crystal & space group & system & method & cell volume per atom [Å3/atom] & observed \\
\hline
Ca$_2$SrHf$_2$O$_7$ & I4/mmm, no. 139 & - & PET-MAD-S 1.6 (machine-learned potential) & 14.0 & - \\
K$_3$YCl$_6$ & R$\bar{3}$, no. 148 & - & DFT-r2SCAN & 32.2 & - \\
Fe$_6$GeTe$_6$S$_2$ & C222, no. 21 & - & DFT-r2SCAN & 26.0 & - \\
Au4Ag3Cd2 & C2/m & - & DFT-PBEsol & 17.3 & - \\
La$_6$Tl$_3$In & Pmm2, no. 25 & - & DFT-r2SCAN & 33.0 & - \\
WFe$_2$P & I$\bar{4}$2m, no. 121 & - & DFT-r2SCAN & 12.7 & - \\
InSiCN & P3m1 & - & DFT-HSE06 & 12.5 & - \\
Sc2SbO2 & I4/mmm & - & DFT-r2SCAN & 16.5 & - \\
B27 iron monoboride & - & - & PET-OMat-S (machine-learned potential) & 8.0 & volume 8.23 Å³/atom (300 K, diffraction) \\
NbSi$_4$C$_5$ & P3m1, no. 156 & - & DFT-PBEsol & 11.1 & - \\
YAsO$_3$ & R3m, no. 160 & - & MACE-MPA-0 (machine-learned potential) & 18.0 & - \\
PdAu$_8$ & I4/mmm, no. 139 & - & DFT-r2SCAN & 17.2 & - \\
BaYCuTe$_2$S & Cmcm, no. 63 & - & r2SCAN+rVV10 & 27.6 & - \\
hexagonal NaAsO3NH3 & P6_3, #173 & - & DFT-r2SCAN & 10.3 & - \\
BaLaPt8B2 & P6/mmm & - & DFT-r2SCAN & 17.0 & - \\
MgFeAlO$_4$ & P4$_1$22, no. 91 & - & r2SCAN+U & 10.1 & - \\
L10 CoPt & - & - & DFT-r2SCAN & 13.4 & volume 13.34 Å³/atom (diffraction) \\
PdB$_3$ & C2/m, no. 12 & - & DFT-r2SCAN & 8.8 & - \\
Sm$_6$Ni$_{15}$Sb$_{10}$ & P6$_3$/m, no. 176 & - & r2SCAN+rVV10 & 18.1 & - \\
Fe$_2$Co$_3$Ni$_2$ & C2/m, no. 12 & - & DFT-PBEsol & 10.6 & - \\
ordered K$_{0.5}$Na$_{0.5}$NbO$_3$ & Amm2, no. 38 & - & MS0 & 12.8 & - \\
TlAgS & Pnma & - & DFT-r2SCAN & 24.3 & - \\
Pt7Pb & Fm-3m & - & DFT-PBEsol & 15.9 & - \\
NaAcS$_2$ & I4$_1$/amd, no. 141 & - & r2SCAN+rVV10 & 27.2 & - \\
YTa$_2$N$_4$ & Cmcm, no. 63 & - & DFT-r2SCAN & 11.7 & - \\
Pb (lead) & Im$\bar{3}$m, no. 229 & -0.5% [001] uniaxial strain & DFT-r2SCAN & 31.1 & unstrained Pb (Fm-3m): volume 30.33 Å³/atom (diffraction) \\
Ta$_2$SnAs$_3$ & Cm, no. 8 & - & r2SCAN+rVV10 & 19.1 & - \\
Na$_3$AgTe & P6$_3$/m, no. 176 & - & SOGGA & 28.6 & - \\
K4U3MoO12 & I4/mmm & - & r2SCAN+U & 15.2 & - \\
Sr$_2$CrPt$_3$As$_4$ & P$\bar{4}$m2, no. 115 & - & DFT-r2SCAN & 20.0 & - \\
Li$_2$IrIn & F$\bar{4}$3m, no. 216 & - & DFT-r2SCAN & 15.3 & Li2IrIn (Fm-3m): volume 17.01 Å³/atom (diffraction) \\
Ba5(BO3)3Cl & C2221 & - & DFT-r2SCAN & 17.2 & - \\